Calculated properties

Crystal; Symmetry; Case; Functional; Remark; Result; experiment
LiScSi; P4/nmm, tetragonal; -; linear response in PBEsol; -; electron-phonon coupling constant λ 0.18; -
diiron trioxide; Cc, monoclinic; -; r2SCAN+U; -; "saturation magnetization 0.00 T; energy gain of the FM state over the most stable alternative spin configuration -217 meV per magnetic atom"; Fe2O3 (maghemite): saturation magnetisation = 0.54 T
Ti5Se4S2Cl8; P3, trigonal; -; r2SCAN+rVV10; -; mean atomic volume 26 Å3/atom; -
CdIn2Se4; I-42m; -; HSE; -; "calculated minimum vertical gap between the valence and conduction bands 1.69 eV; ρ 5.31 g/cm^3; E_compound − E_competing phases -22 meV atom⁻¹"; "CdIn2Se4 (pseudocubic, P-42m): smallest direct gap = 1.72 eV (300 K, optical); CdIn2Se4 (tetragonal pseudocubic, P-42m): density = 5.54 g/cm³"
C14 TaCr2; -; -; GGA-PBE; -; formation enthalpy -0.1 eV atom⁻¹; TaCr2 (Fd-3m): formation enthalpy = -26.99 kJ/mol (298 K, heat capacity combined with earlier thermochemical measurements)
BaOsGe3; I4mm, tetragonal; -; r2SCAN with spin-orbit coupling; -; mean spin-splitting energy ⟨ΔE⟩ at EF (r²SCAN) 145 meV; -
MoWC; Pmn2_1, orthorhombic; -; PET-OMAD-S (machine-learned potential); without LO-TO splitting; top zone-centre optical mode 684 cm-1; -
AgCuI2; P-4m2, tetragonal; -; r2SCAN with spin-orbit coupling; -; "r2SCAN spin splitting at the conduction band minimum 0.000 meV; r2SCAN spin splitting at the valence band maximum 1 meV; r2SCAN valence-band split-off energy 0.356 eV; coefficient of the k-linear term in the conduction-band-edge spin splitting calculated with r2SCAN 0.01 eV Å; VBM k-linear spin-splitting strength (r2SCAN+SOC) 0.07 eV Å"; -
BN; Fmm2; -; PBE+rVV10L; -; energy relative to zinc blende -14.40 meV atom⁻¹; -
diberyllium carbide; Fm-3m, cubic; -; PET-OMAD-S+D3(BJ) (machine-learned potential); -; mean atomic volume 7 Å3/atom; volume = 6.77 Å³/atom (diffraction)
NiAgCu2; I4/mmm, tetragonal; -; GGA-PBEsol; -; "lattice parameter a 3.725 Å; cell parameter along the c axis 7.142 Å; ρ 9.840 g/cm^3; avg. NN distance rNN 2.580 Å"; -
ordered GaSb0.25As0.75; Pmc2_1, orthorhombic; -; HSE; -; calculated VBM–CBM gap 1.1 eV; GaSb0.25As0.75 (alloy, F-43m): band gap = 1.08 eV (film, 300 K, photoemission)
NaMnB2O5; P-1; -; r2SCAN+U; -; calculated minimum vertical gap between the valence and conduction bands 2.47 eV; -
Co4Be2SiB; I4/mmm; -; r²SCAN; -; calculated VBM–CBM gap 0.0 eV; -
LiCePd2P2; P-3m1, trigonal; -; r²SCAN; -; total magnetic moment per atom 0.0 Bohr magnetons per atom; -
ordered BiOCl0.75Br0.25; Amm2, orthorhombic; nanosheet, 2 layers; MACE-MPA-0+D3(BJ) (machine-learned potential); -; cleavage energy 0.3 J/m^2; -
BaGaGeH; P3m1, trigonal; -; GGA-PBEsol; -; calculated VBM–CBM gap 0.2 eV; -
Sc2C; R-3m; -; GGA-PBEsol; -; "e-ph resistivity at 300 K (I ∥ ab) 28.29 micro-ohm cm; c-axis resistivity due to electron-phonon scattering at 300 K 179.7 micro-ohm cm; e-ph coupling constant 0.201; electron mean free path λ (300 K) 5.308 nm"; -
ordered SrZr0.5Ti0.5O3; I4/m, tetragonal; -; GGA-PBEsol; -; static dielectric constant ε0 74; -
4H-carborundum; -; +3.6% shear strain between [11-20] and [1-100]; GW (G0W0@PBE); -; calculated minimum direct energy gap 4.125 eV; unstrained SiC (cubic, F-43m): smallest direct gap = 6.0 eV (300 K)
BaGe3Te4; R-3m, rhombohedral; -; r2SCAN+rVV10; -; "ρ 5.98 g/cm^3; E_compound − E_competing phases 154 meV atom⁻¹; crystal binding energy relative to isolated atoms 3.50 eV atom⁻¹"; -
AgCoNI3; P-31m, trigonal; -; r2SCAN+U+rVV10; -; ρ 4.17 g/cm^3; -
IrO2; P42/mnm; +2.4% biaxial strain in the (001) plane; GGA-PBE; -; mean atomic volume 11 Å3/atom; unstrained IrO2 (P42/mnm): volume = 10.68 Å³/atom (diffraction)
fluorite CdF2; Fm-3m; on the lattice of HgF2; r2SCAN+rVV10; -; "G_Hill 25.88 GPa; Hill-averaged Young's modulus 69.66 GPa; elastic stiffness coefficient c11 146.7 GPa; elastic stiffness coefficient c12 39.48 GPa; elastic stiffness coefficient c44 15.14 GPa"; "unstrained CdF2 (Fm-3m): shear modulus = 33 GPa, C12 = 66.7 GPa, C44 = 21.8 GPa; unstrained CdF2 (fluorite, Fm-3m): C11 = 186 GPa (single crystal, 300 K, ultrasonic)"